Computed values

tetragonal Ba<sub>4</sub>Ga<sub>5</sub>LiSe<sub>12</sub> (P-42<sub>1</sub>c) by HSE06 -> calculated E<sub>g</sub> 2.86 eV
monoclinic Ag<sub>2</sub>Au<sub>6</sub>Pt (C2/m) by r2SCAN -> average interband ε₂ between 800 and 2500 nm 22
BaSr3Pd (Cmmm) by r2SCAN+rVV10 -> R(450 nm) 46 %, R(550 nm) 62 %, R(633 nm) 63 %, R(650 nm) 63 %
monoclinic Te<sub>3</sub>Th (P2<sub>1</sub>/m), n-type conduction by HSE06 + SOC -> absolute Seebeck coefficient S(T = 600 K) at doping level N = 1e+18 cm⁻³ -614 μV K⁻¹, absolute Seebeck coefficient S(T = 600 K) at doping level N = 1e+19 cm⁻³ -419 μV K⁻¹, absolute Seebeck coefficient S(T = 600 K) at doping level N = 1e+20 cm⁻³ -228 μV K⁻¹, absolute Seebeck coefficient S(T = 600 K) at doping level N = 1e+21 cm⁻³ -80 μV K⁻¹
orthorhombic BiIn<sub>2</sub>O<sub>8</sub>Ru (Cmmm) by r2SCAN -> average phonon frequency 342 1/cm, first-moment Debye temperature 657 K, widest gap in the phonon density of states 16 1/cm, ZPVE 63.7 meV per atom, specific heat at constant volume at 298 K 0.348 J g⁻¹ K⁻¹
orthorhombic Al<sub>2</sub>GaN<sub>3</sub> (Cmc2<sub>1</sub>) by r2SCAN+rVV10 -> calculated direct band gap 3.99 eV; vs measured: Al2GaN3 (alloy, P63mc): band gap 4.87 eV (film, optical transmittance and reflectance)
orthorhombic IrMn<sub>2</sub>Mo (Imm2) by r2SCAN -> Fermi-level density of states g(E<sub>F</sub>) in the presence of SOC 0.43 per eV per atom
triclinic BaC<sub>2</sub>O<sub>4</sub> (P-1) by r2SCAN -> hydrostatic pressure coefficient of the energy gap -108 meV/GPa, calculated hydrostatic deformation potential of the gap (dE_g/dlnV) 2.17 eV, hydrostatic bulk modulus 20.0 GPa
monoclinic CaGaO<sub>5</sub>Ta (C2/c) by r2SCAN+D3(BJ) -> calculated E<sub>g</sub> 4.22 eV
zinc-blende GaSb (F-43m) by a calculation of effective masses (r2SCAN on HSE06's structure, without spin-orbit coupling) -> splitting between the spin-up and spin-down conduction band minima 0.00 eV, vertical energy gap from the conduction band edge to the next band up 2.60 eV, minimum energy spacing between the highest and second-highest valence bands near the band edge 0.00 eV, effective hole mass m<sub>h</sub>* along the direction of smallest mass 0.28 m₀, maximum eigenvalue of the hole effective-mass tensor 0.28 m₀, abs(E<sub>v</sub>↑ − E<sub>v</sub>↓) 0.00 eV; vs measured: hole mass 0.06 m_e (smallest effective mass)
triclinic C<sub>13</sub>H<sub>13</sub>FN<sub>2</sub>OS (P-1) by r2SCAN+rVV10 -> S NQCC (absolute value) 34.8 MHz, highest pure quadrupole resonance frequency of sulfur 18.4 MHz, electric field gradient (EFG) V<sub>zz</sub> at fluorine nuclei 27.2 ×10²¹ V/m², asymmetry parameter of the electric field gradient at F 0.17
cubic Co<sub>4</sub>IrTi (F-43m), [001] axis strained uniaxially by -1.2% by PBEsol+DMFT -> maximum PM-phase persistent d-shell moment 0.598 μ_B, maximum instantaneous local moment of a d shell 1.604 μ_B, mass enhancement m*/m 1.792
AuIn2 (Fm-3m) by r2SCAN+SOC -> atomic volume 23.4 Å^3/atom; vs measured: volume 22.91 Å³/atom (diffraction)
SrCuScSe3 (P21/m), Zr on Sc's site by r2SCAN with HSE06 band edges -> (+/0) CTL above the VBM 1.10 eV, (+/0) CTL below the CBM 0.20 eV
TlPF6 (R-3m) by QSGW -> calculated E<sub>g</sub> 10.58 eV
monoclinic O<sub>7</sub>Ta<sub>2</sub>Th (C2/m), mobile holes (h⁺) by HSE06 + SOC -> absolute Seebeck coefficient S(T = 300 K) at doping level N = 1e+18 cm⁻³ 632 μV K⁻¹, absolute Seebeck coefficient S(T = 300 K) at doping level N = 1e+19 cm⁻³ 434 μV K⁻¹, absolute Seebeck coefficient S(T = 300 K) at doping level N = 1e+20 cm⁻³ 240 μV K⁻¹, absolute Seebeck coefficient S(T = 300 K) at doping level N = 1e+21 cm⁻³ 72 μV K⁻¹
tetragonal BCoLa (P4/nmm) by r2SCAN+rVV10 -> R(450 nm) 42 %, R(550 nm) 51 %, R(633 nm) 47 %, R(650 nm) 47 %
monoclinic BNa<sub>3</sub>P<sub>2</sub> (P2<sub>1</sub>/c) by r2SCAN -> electric field gradient (EFG) V<sub>zz</sub> at boron nuclei -3.04 ×10²¹ V/m², asymmetry parameter of the electric field gradient at B 0.06, B NQCC (absolute value) 2.98 MHz, highest pure quadrupole resonance frequency of boron 1.49 MHz
amorphous 71.8SnO<sub>2</sub>–25Al<sub>2</sub>O<sub>3</sub>–3.2In<sub>2</sub>O<sub>3</sub> (mol%) by r2SCAN+rVV10 (remark: a learned potential made the glass) -> density 5.60 g/cm³
tetragonal As<sub>3</sub>Be<sub>4</sub>Rb (P4/mmm) by PBEsol -> bulk modulus B 49 GPa
CoAl(110) on HfO2(001) (baddeleyite structure) by r2SCAN+rVV10 (remark: this method failed a lab check: a work of adhesion's change between two substrates) -> work of separation 1.60 J/m², work of adhesion (capped at twice the metal surface energy) 1.60 J/m², θ<sub>c</sub> 114 degrees
Hg2Cd3Se3Te2 (Cm) by HSE06 -> atomic volume 31.6 Å^3/atom
orthorhombic AlSc<sub>3</sub>Te<sub>6</sub> (Cmc2<sub>1</sub>) by r2SCAN+rVV10 -> electron density-of-states effective mass 1.6 m₀, conduction band effective density of states N<sub>c</sub> at 300 K 5.3e+19 per cm³, spacing of the two lowest CBs 0.01 eV, m<sub>h</sub>* 0.54 m₀, density of states effective mass of holes 0.90 m₀, N<sub>v</sub> at 300 K 2.1e+19 per cm³
amorphous Co67B12Fe11Ta10 by r2SCAN (remark: a learned potential made the glass; some cells are partly ordered; this method failed its lab check) -> vibrational contribution to the thermal conductivity at 300 K 0.74 W/(m·K)